Computed values

Y2Pt2Au (Immm) by BEEF-vdW => computed bandgap 0.00 eV
rubidium palladium hydride RbPdH (Cmcm, No. 63) by hybrid DFT (HSE06) => computed bandgap 1.79 eV
Mg-Y-Cu compound MgYCu2 (P63/mmc, No. 194) by DFT (PBEsol) => computed bandgap 0.00 eV
calcium niobium selenide CaNb3Se6 (P63/mcm, No. 193) by hybrid DFT (HSE06) => computed bandgap 0.00 eV
barium magnesium hydride Ba3MgH8 (P63mc, No. 186) by hybrid DFT (HSE06) => computed bandgap 3.62 eV
niobium silicide NbSi2 (Cmcm, No. 63), +1.2% biaxial strain in the (001) plane by DFT-LDA => computed bandgap 0.00 eV [experiment: unstrained NbSi2 (P6222): band gap = 0 eV (a metal, no gap)]
gallium aluminum antimonide Ga2AlSb3 (I-4m2, No. 119) by SCAN0 => computed bandgap 1.56 eV
InB3N2As2 (Pmm2, No. 25) by hybrid DFT (HSE06) => computed bandgap 0.44 eV